DFT results

[DFT (r2SCAN)] Ni4HfSc2Ge4 [Immm]: magnitude of CQ(Hf) = 148 MHz, highest ν_NQR(Hf) = 30.3 MHz, EFG tensor eigenvalue Vzz for Ni = -2.46 ×10²¹ V/m², ηQ(Ni) = 0.49, magnitude of CQ(Ni) = 9.62 MHz, highest ν_NQR(Ni) = 5.00 MHz
[r2SCAN+rVV10 with HSE06 band edges] CuGaS2(101) contacted by CoAl(110) (remark: this method failed a lab check: a barrier's change between two metals on one substrate): ΦBn = 1.08 eV, ΦBp = 1.10 eV
[DFT (r2SCAN)] Ir6Zr5Sc [C2/m]: L* value = 78, CIELAB a* = 0.00, yellowness (b*) = 8, chroma (C*ab) = 8
[DFT-PBEsol] Ba4Si2Se3S5 [P1]: mean high-frequency relative permittivity = 5.508, long-wavelength refractive index n∞ averaged over polarisation directions = 2.347
[r2SCAN+rVV10] WMoTe4 [Cmm2]: Te 5p PDOS per atom integrated over occupied states = 4.1, VBM-referenced center of mass of the occupied Te 5p partial DOS = -3.09 eV
[r2SCAN shifted to the HSE06 gap] ZnPbLi2O4 [P2/m]: 589 nm refractive index for polarization 38° off the c-axis = 2.05, refractive index along the b axis at 589 nm = 2.08, principal refractive index at 589 nm (19° from a) = 2.16
[MACE-MPA-0 (machine-learned potential)] Ba2SrLaO4 [C2/m]: heat of formation = -2.79 eV atom⁻¹
[DFT (r2SCAN)] PdRu2Sc3 [P4/mmm]: elastic shear modulus = 60.3 GPa, elastic modulus = 158 GPa, Poisson's ratio = 0.31, mass density = 7.33 g/cm^3, B = 140 GPa, elastic anisotropy index Aᵁ = 0.35
[DFT (r2SCAN)] PtFe [C2/m]: atomic volume = 14.0 Å³/atom [experiment: PtFe (P4/mmm): volume = 13.70 Å³/atom (diffraction)]
[DFT (r2SCAN)] Y2ScCu3Ga4 [P-4m2]: bare Drude plasma energy = 4.08 eV, minimum unscreened plasma energy over polarizations = 1.92 eV, lowest plasmon frequency = 13.88 eV, localised surface plasmon Q factor (−ε1/ε2) for 633 nm light = 0.35, percentage of solar radiation absorbed by an opaque slab = 39 %, VLT (10 nm film) = 30 %
[r2SCAN+rVV10] UCs6O6 [R-3]: Cs 5p PDOS per atom integrated over occupied states = 5.9, VBM-referenced center of mass of the occupied Cs 5p partial DOS = -8.08 eV, U 6d PDOS per atom integrated over occupied states = 1.8, VBM-referenced center of mass of the occupied U 6d partial DOS = -2.19 eV, U 5f PDOS per atom integrated over occupied states = 2.4, VBM-referenced center of mass of the occupied U 5f partial DOS = -1.22 eV
[r2SCAN+U] NpSrO3 [Imma]: energy above the hull (EAH) = 26 meV per atom, mass density = 7.68 g/cm^3
[r2SCAN+rVV10] CmAs [Fm-3m]: B/G ratio = 1.47, vl = 3.76 km/s, transverse sound velocity = 2.25 km/s, average acoustic velocity = 2.49 km/s, TD = 251 K, minimum lattice thermal conductivity κ_min = 0.53 W/(m K)
[DFT (r2SCAN)] CuZrHf4 [P4/mmm]: free-carrier plasma frequency = 3.66 eV, root mean square (RMS) electron velocity on the Fermi surface = 3.34 ×10⁵ m/s, bulk resistivity × electron mean free path = 13.2 ×10⁻¹⁶ Ω m², smallest principal plasma frequency = 3.01 eV, largest principal plasma frequency = 3.95 eV, best-axis ρλ = 11.2 ×10⁻¹⁶ Ω m²
[r2SCAN+U] Mn3Mg2O8 [R3m]: effective mass of electrons in the (001) plane = 1.5 mₑ, electron effective mass along [001] = 1.7 mₑ
[DFT (r2SCAN)] Zn2Co3Y [P6/mmm]: C_abs/V of a small sphere in water (400–700 nm) = 18 μm²/μm³, C_abs/V of a small sphere in water (700–1350 nm) = 5.0 μm²/μm³
[r2SCAN with spin–orbit coupling] BSeF [P2_1/m]: spin-orbit-induced spin splitting in the valence band = 0.00 meV, valence-band spin-splitting coefficient α = 0.00 eV Å, SOC-induced conduction-band spin splitting = 0.00 meV, spin-splitting parameter α of the conduction band = 0.00 eV Å
[DFT (r2SCAN)] In6RhGe2 [P-62m]: C_abs/V of a small sphere in water (400–700 nm) = 9.0 μm²/μm³, C_abs/V of a small sphere in water (700–1350 nm) = 2.5 μm²/μm³
[DFT (r2SCAN)] AuCuSb2 [Amm2]: bare Drude plasma energy = 5.66 eV, minimum unscreened plasma energy over polarizations = 3.10 eV, lowest plasmon frequency = 12.81 eV, localised surface plasmon Q factor (−ε1/ε2) for 633 nm light = 0.29, percentage of solar radiation absorbed by an opaque slab = 37 %
[DFT (r2SCAN)] Ge3Sn3C2 [Cm]: average DOS within approximately ±0.2 eV of the Fermi level = 0.107 states/eV per atom
[r2SCAN+rVV10] PbO2 [P2_1/m]: elastic stiffness constant C44 = 7.6 GPa, elastic stiffness constant C55 = 9.0 GPa, elastic stiffness constant C66 = 11.9 GPa, elastic stiffness constant C15 = 1.6 GPa, elastic stiffness constant C25 = 0.6 GPa, elastic stiffness constant C35 = -3.5 GPa
[TPSS] Ti2Hf2P5 [C2/m]: optical reflectivity at a wavelength of 589 nm = 47.35 %, n(589 nm) = 3.272, imaginary refractive index (589 nm) = 2.571, n(193 nm) = 1.587, imaginary refractive index (193 nm) = 2.181
[DFT-PBEsol] Tb2O2Te [I4/mmm]: magnetic moment = 2.40 μB/atom
[r2SCAN with HSE06's shift] amorphous (SnO2)0.71(In2O3)0.226(Ga2O3)0.065 (remark: a learned potential made the glass): n at 633 nm = 2.075